DFT results

At the r2SCAN+rVV10 level, orthorhombic AgGeO₃ in Pmma, no. 51 shows an avg. Bader vol. (Ag) of 16.3 Å3, an avg. Bader vol. (Ge) of 8.0 Å3 and an avg. Bader vol. (O) of 13.2 Å3.
According to r²SCAN, tetragonal Ba₃Nb₂O₅S₂ in I4/mmm, no. 139 has a number of electrons in occupied 5p states per Ba atom of 5.9, a barium 5p band centre (filled states only, Fermi level at zero) of -13.33 eV, a number of electrons in occupied 4d states per Nb atom of 3.0, a niobium 4d band centre (filled states only, Fermi level at zero) of -4.55 eV, a number of electrons in occupied 2p states per O atom of 5.0 and an oxygen 2p band centre (filled states only, Fermi level at zero) of -5.40 eV.
According to GGA-PBEsol, tetragonal CdSn₄Se₅ in I4/m, no. 87 ((001) plane strained biaxially by +1.5%, remaining dimensions unchanged) has an average nearest-neighbour interatomic distance of 2.901 angstrom, a minimum distance from Sn to its nearest neighbors of 2.934 angstrom and a longest center-to-vertex distance in the Sn coordination polyhedron of 3.154 angstrom.
At the r2SCAN+U level, NaNiF3 in Cmcm shows a me* (DOS) of 16 m_e, a conduction band effective density of states Nc at 300 K of 1.7e+21 cm^-3, a separation between the lowest conduction band and the next one of the same spin of 0.07 eV, an effective mass of holes of 7.6 m_e, a m*_DOS,h of 14 m_e and a NV (300 K) of 1.3e+21 cm^-3.
According to r2SCAN+rVV10 with HSE06 band edges, a missing In atom in tetragonal AgCd₂InS₄ in I4̄2m, no. 121 (in the growth regime where the defect forms most readily) (remark: further charges may be stable) has an energy of formation for net charge +3 with the electron chemical potential at the VBM of 1.80 eV, an energy of formation for net charge +2 with the electron chemical potential at the VBM of 1.86 eV, an energy of formation for net charge +1 with the electron chemical potential at the VBM of 2.17 eV, an energy of formation for net charge 0 with the electron chemical potential at the VBM of 2.76 eV, an energy of formation for net charge -1 with the electron chemical potential at the VBM of 3.70 eV and an energy of formation for net charge -2 with the electron chemical potential at the VBM of 5.17 eV.
At the r²SCAN level, ZrZn2Ga3 in Cmmm shows a Drude plasma energy ħΩ_p of 4.87 eV, an rms electron group velocity at EF of 7.86 ×10⁵ m/s, a resistivity–mean free path product (ρλ) of 18.5 ×10⁻¹⁶ Ω m², a lowest Drude plasma frequency of 4.42 eV, a maximum Drude plasma frequency of 5.52 eV and a resistivity × MFP along the best axis of 15.4 ×10⁻¹⁶ Ω m².
According to HSE, a substitutional C impurity at the B site neighboring N on the B site in h-boron nitride in P6₃/mmc, no. 194 has a pair binding energy ((C_B–N_B) (q = +2) formed from C_B (q = +1) + N_B (q = +1), energy cost of separating the pair) of -1.57 eV, a pair binding energy ((C_B–N_B) (q = +1) formed from C_B (q = +1) + N_B (q = 0), energy cost of separating the pair) of -0.21 eV and a pair binding energy ((C_B–N_B) (q = 0) formed from C_B (q = 0) + N_B (q = 0), energy cost of separating the pair) of 0.60 eV.
According to HISS, trigonal B₄N₂PAs in P3m1, no. 156 has a lowest optical-branch frequency at the BZ center (negative for an imaginary mode) of 145.0 cm^-1.
At the r2SCAN+rVV10 with HSE06 band edges level, a substitutional La impurity at the Hg site in rhombohedral HgCdTeSe in R3m, no. 160 shows a trap level Et − Ev (+/0) of 0.40 eV and a trap depth Ec − Et (+/0) of 0.00 eV.
At the HSE06 + SOC level, electron carriers in tetragonal BaPdTe in I4₁md, no. 109 shows a Seebeck coefficient at 600 K and a carrier concentration of 1e+18 cm⁻³ of -755 uV/K, a Seebeck coefficient at 600 K and a carrier concentration of 1e+19 cm⁻³ of -557 uV/K, a Seebeck coefficient at 600 K and a carrier concentration of 1e+20 cm⁻³ of -360 uV/K and a Seebeck coefficient at 600 K and a carrier concentration of 1e+21 cm⁻³ of -168 uV/K.
According to r²SCAN, tetragonal Ce₂Sc₂Si₂C in I4/mmm, no. 139 has a 400–700 nm absorption cross section per volume of a sphere in water in the small-particle limit of 15 μm²/μm³ and a 700–1350 nm absorption cross section per volume of a sphere in water in the small-particle limit of 4.9 μm²/μm³.
At the r²SCAN level, Lu2Fe2O3Se2 in I4/mmm (on the lattice of Pr2Fe2O3Se2) shows a density of states within about 0.2 eV of the Fermi energy of 0.242 states/eV per atom, a DOS spin polarization near EF of -99.99 % and a largest local magnetic moment (spin contribution) of 3.300 μB.
According to r2SCAN+U, trigonal SrMnIrO₆ in P312, no. 149 has a hole effective mass in the ab plane of 2.4 m_e and a mh* (∥ c) of 20 m_e.
Experiment gives CoSiC4O4F3 (Cmce) a volume of 16.79 Å³/atom (diffraction). According to r2SCAN+U+rVV10, CoSiC4O4F3 in Cmce has a volume per atom of 14.8 Å3/atom.
At the r2SCAN+rVV10 level, monoclinic Ba₃Si₂As₄ in C2/c, no. 15 shows a VBM-referenced center of mass of the occupied As 4p partial DOS of -1.93 eV.
According to r2SCAN+U, rhombohedral Ni₂FeSnO₆ in R3, no. 146 has a single-crystal elastic constant C15 of 0.1 GPa.
At the r²SCAN level, Sr2ZnSi in Amm2 shows an imaginary part of the interband dielectric function at 3 eV of 8.5 and an imaginary part of the interband dielectric function at 5 eV of 5.6.
According to r²SCAN, hexagonal La₂Zn₆Ga₃ in P6̄2m, no. 189 has an average La Bader charge of 1.45 e, an average Zn Bader charge of -0.16 e and an average Ga Bader charge of -0.65 e.
Experiment gives unstrained FeCo2Ga (Fm-3m) a saturation moment per atom of 1.29 μB. According to r²SCAN, L21 FeCo₂Ga (under uniaxial strain of +0.75% in the [111] direction) has a total magnetic moment per atom of 1.29 μB per atom.
According to r²SCAN, YB6 in Pm-3m has a centroid of the Y-projected phonon DOS of 59 cm^-1 and a centroid of the B-projected phonon DOS of 699 cm^-1.
According to r2SCAN+rVV10 with HSE06 band edges, Pmn2₁ Cu₂ZnSiS₄(010) on F4̄3m ZnTe(110) has a hole barrier from the film into the substrate of -0.44 eV and an electron barrier from the substrate into the film of 0.22 eV.
According to r2SCAN+rVV10, a (101̄2)-oriented surface of hexagonal rubidium magnesium chloride (RbMgCl₃) in P6₃/mmc, no. 194 has a specific surface energy of 0.36 J/m².
At the r2SCAN+rVV10 level, La2SiAs in Cmcm shows a minimum Si–Si interatomic distance of 2.58 angstrom and a minimum lanthanum–arsenic bond distance d_min of 2.96 angstrom.
According to r2SCAN+rVV10, a P6₃/mmc WS₂(0001)/P4̄m2 AlGaAs₂(112) [zincblende (110)] stack has an interfacial work of separation of 0.25 J/m², a minimum interfacial distance of 3.41 angstrom and a dipole-induced potential shift at the interface of 0.04 eV.
At the r²SCAN level, orthorhombic LiBeSiAsSe₂ in C222₁, no. 20 shows an elastic shear modulus of 30 GPa and a Young's modulus of 75 GPa.
According to r²SCAN, tetragonal ordered Mg₀.₅Zn₀.₅O in I4̄2d, no. 122 has an average Mg Bader charge of 1.73 e, an average Zn Bader charge of 1.25 e and an average O Bader charge of -1.49 e.
According to GGA-PBEsol, a substitutional S impurity at the O site (4-fold site) in cubic Co₄B₆O₁₃ in I4̄3m, no. 217 (1-in-26 replacement) (remark: not the ground state) has a net spin magnetic moment per cell of 24 μB and a largest local magnetic moment (spin contribution) of 2.474 μB.
According to r2SCAN + SOC, Co3Pt in Pmmn has a Pt orbital moment for magnetization along the c axis of 0.083 μB.
At the r²SCAN level, Sr6InGa2 in Immm shows a Drude plasma energy ħΩ_p of 2.03 eV, an rms electron group velocity at EF of 2.98 ×10⁵ m/s, a resistivity–mean free path product (ρλ) of 43.0 ×10⁻¹⁶ Ω m², a lowest Drude plasma frequency of 1.50 eV, a maximum Drude plasma frequency of 2.68 eV and a resistivity × MFP along the best axis of 34.4 ×10⁻¹⁶ Ω m².
At the r²SCAN level, Sc4TiTa3N8 in R-3m shows a PDOS(EF) of scandium 3d orbitals per eV per atom of Sc of 0.26, a PDOS(EF) of titanium 3d orbitals per eV per atom of Ti of 1.18, a PDOS(EF) of tantalum 5d orbitals per eV per atom of Ta of 0.74 and a PDOS(EF) of nitrogen 2p orbitals per eV per atom of N of 0.11.
According to r2SCAN with the gap of HSE06, with independent particles, monoclinic Ta₁₂MoO₃₃ in C2, no. 5 has a largest principal refractive index at 633 nm of 2.15.
Experiment gives Tl2S (carlinite, R-3) a density of 8.39 g/cm³ (single crystal). According to HSE06+D3, hexagonal thallium(I) sulfide (Tl₂S) in P6₃/mmc, no. 194 has a crystal density of 8.36 g/cm^3 and a signed distance to the hull of all other phases (positive above) of 32 meV per atom.